DFT results

Ti2SeS (P-3m1) / PBEsol+DMFT / electronic heat capacity coefficient γ: 8.872 mJ/(mol K²)
orthorhombic TiWCo5IrAl4 (#47) / PBEsol+DMFT / electronic heat capacity coefficient γ: 43.88 mJ/(mol K²)
TiV2Ta3Ge3 (Amm2) / PBEsol+DMFT / electronic heat capacity coefficient γ: 44.199 mJ/(mol K²)
Mn3Fe2Co2 (R-3m) / PBEsol+DMFT / electronic heat capacity coefficient γ: 45.941 mJ/(mol K²)
tetragonal MgNbRh2 (#123) / PBEsol+DMFT / electronic heat capacity coefficient γ: 9.104 mJ/(mol K²)
tetragonal FeV2Si2 (#127) / PBEsol+DMFT / electronic heat capacity coefficient γ: 56.20 mJ/(mol K²)
tetragonal Zr2MoIn (#123) / PBEsol+DMFT / electronic heat capacity coefficient γ: 6.140 mJ/(mol K²)
C49 titanium disilicide (TiSi2) / PBEsol+DMFT / electronic heat capacity coefficient γ: 1.800 mJ/(mol K²) [experimental value: TiSi2 (Fddd): Sommerfeld coefficient = 3.36 mJ/(mol K²) (from 1.6 to 22 K, from the heat capacity, on a single crystal)]
hexagonal MgTi4SnC2 (#187) / PBEsol+DMFT / electronic heat capacity coefficient γ: 8.792 mJ/(mol K²)
orthorhombic TiRuBi2O8 (#38) / PBEsol+DMFT / electronic heat capacity coefficient γ: 12.62 mJ/(mol K²)
tetragonal Hf2Ir2Co2GaAl (#115) / PBEsol+DMFT / electronic heat capacity coefficient γ: 38.608 mJ/(mol K²)
CoNiGe, film with its surfaces parallel to the (10-10) planes, thickness t ≈ 11 Å (ordered-cell indices), Pt substitution at the outermost Co sites / PBEsol+DMFT / electronic heat capacity coefficient γ: 7.443 mJ/(mol K²)
monoclinic LaY2Co4Ga2 (#12), +0.75% uniaxial deformation along [001] / PBEsol+DMFT / electronic heat capacity coefficient γ: 37.917 mJ/(mol K²)
tetragonal RhCo (#141) / PBEsol+DMFT / electronic heat capacity coefficient γ: 15.448 mJ/(mol K²)
rhombohedral NiPd (#166), at the lattice parameters of NiCu / PBEsol+DMFT / electronic heat capacity coefficient γ: 23.76 mJ/(mol K²)
tetragonal BaRh2B2 (#139) / PBEsol+DMFT / electronic heat capacity coefficient γ: 3.070 mJ/(mol K²)
orthorhombic Cr3Fe5 (#65), biaxially strained by -2% in the (001) plane / PBEsol+DMFT / electronic heat capacity coefficient γ: 50.448 mJ/(mol K²)
tetragonal MnMoCo2 (#123) / PBEsol+DMFT / electronic heat capacity coefficient γ: 26.192 mJ/(mol K²)
tetragonal SrMn2C2(100) surface (#139), 3.5 Å thick / PBEsol+DMFT / electronic heat capacity coefficient γ: 67.10 mJ/(mol K²)
orthorhombic Co2ZrSiGe (#65), superlattice with a 1 + 1 repeat / PBEsol+DMFT / electronic heat capacity coefficient γ: 8.765 mJ/(mol K²)
triclinic CoNiPt2 (#2) / PBEsol+DMFT / electronic heat capacity coefficient γ: 70.80 mJ/(mol K²)
trigonal Ir2NiSi2 (#156) / PBEsol+DMFT / electronic heat capacity coefficient γ: 10.690 mJ/(mol K²)
hexagonal La3Co3Bi (#176) / PBEsol+DMFT / electronic heat capacity coefficient γ: 54.264 mJ/(mol K²)
tetragonal Ti4Ta4SeS3 (#107) / PBEsol+DMFT / electronic heat capacity coefficient γ: 16.90 mJ/(mol K²)
tetragonal Ir2CoZn(110) surface (#99), 7.6 Å thick / PBEsol+DMFT / electronic heat capacity coefficient γ: 22.920 mJ/(mol K²)
tetragonal MgLa2CoCd (#123) / PBEsol+DMFT / electronic heat capacity coefficient γ: 9.215 mJ/(mol K²)
CoIrNi2Cu8 (I4/mmm) / PBEsol+DMFT / electronic heat capacity coefficient γ: 73.90 mJ/(mol K²)
monoclinic CoSnBiSb (#6) / PBEsol+DMFT / electronic heat capacity coefficient γ: 19.340 mJ/(mol K²)
orthorhombic Mn6GaSn2Si3 (#65) / PBEsol+DMFT / electronic heat capacity coefficient γ: 116.82 mJ/(mol K²)
tetragonal gadolinium cuprate (Gd2CuO4) (#139), -2.4% strain along the [100] axis, no transverse cell relaxation / PBEsol+DMFT / electronic heat capacity coefficient γ: 3.346 mJ/(mol K²)
tetragonal Ta4Mo (#139) / PBEsol+DMFT / electronic heat capacity coefficient γ: 13.630 mJ/(mol K²)
IrCoNiAl3 (Amm2) / PBEsol+DMFT / electronic heat capacity coefficient γ: 12.330 mJ/(mol K²)